Ru5TiSi4 [P4/mmm] by PBEsol → bulk modulus 267 GPa
LiCdSb [P6_3mc] by PBEsol → bulk modulus 42 GPa
Cd4SbPBr2 [Pc] by r2SCAN+rVV10 → bulk modulus 29 GPa
NiZn4 [I4/m] by r2SCAN → bulk modulus 124 GPa
trigonal Mg3Bi2 by r2SCAN+rVV10 → bulk modulus 42 GPa; vs experiment: bulk modulus 38.4 GPa (resonant ultrasound spectroscopy)
Cu3Si [I4/mmm] by r2SCAN → bulk modulus 164 GPa
MgScIr4 [F-43m], with the lattice vectors of MgYIr4 by r2SCAN → bulk modulus 187 GPa
Ni8In [I4/mmm] by r2SCAN → bulk modulus 192 GPa
wurtzite SiC by r2SCAN+rVV10 → bulk modulus 230 GPa; vs experiment: SiC (β (cubic), F-43m): bulk modulus 210 GPa
Ba5Ti8ReO23 [P1] by r2SCAN+U → bulk modulus 136 GPa
MnNiN [P2_12_12], 2:2 superlattice by SevenNet-0 (machine-learned potential) → bulk modulus 159 GPa
Nb3InC [Cmcm] by r2SCAN → bulk modulus 163 GPa
NaScBi2O6 [R3] by MACE-MPA-0 (machine-learned potential) → bulk modulus 95 GPa
GdEr4Al15 [R-3m] by r2SCAN → bulk modulus 82 GPa
Ta3V10S25 [P-3m1] by r2SCAN → bulk modulus 38 GPa
FeRu2Ga [Fm-3m], at 6 GPa by SevenNet-0 (machine-learned potential) → bulk modulus 230 GPa
Ni2(O3)(SO4) [Pmn2_1] by r2SCAN+U → bulk modulus 96 GPa
WCr2Ni9 [P4/mmm] by r2SCAN → bulk modulus 211 GPa
Sr2Pb2HoCu3O8 [P2_1/c] by r2SCAN → bulk modulus 105 GPa
LaMg3Ga2 [P6/mmm] by r2SCAN → bulk modulus 52 GPa
Nd3BeCrS7 [P6_3] by r2SCAN → bulk modulus 62 GPa
GeV4Se4S4 [F-43m] by r2SCAN → bulk modulus 53 GPa
LaY2InC [P4/mmm] by r2SCAN → bulk modulus 72 GPa
ScOBr [P4/nmm] by r2SCAN+D4 → bulk modulus 42 GPa
Cr4B3N [Cmcm] by r2SCAN → bulk modulus 277 GPa
KAs4O6(N3) [P6/mmm] by r2SCAN → bulk modulus 40 GPa
MnCrGeO6 [P4_2nm] by r2SCAN+U → bulk modulus 253 GPa
Ag2Al5 [R-3m] by r2SCAN → bulk modulus 98 GPa
HoAu4 [I4/m] by r2SCAN → bulk modulus 130 GPa
ScZr3Ru4 [R-3m] by PBEsol → bulk modulus 190 GPa
ZrNb2Al4 [I4/mmm] by r2SCAN → bulk modulus 137 GPa
KNaLi2Mg2Si2S8 [P-4] by r2SCAN+rVV10 → bulk modulus 38 GPa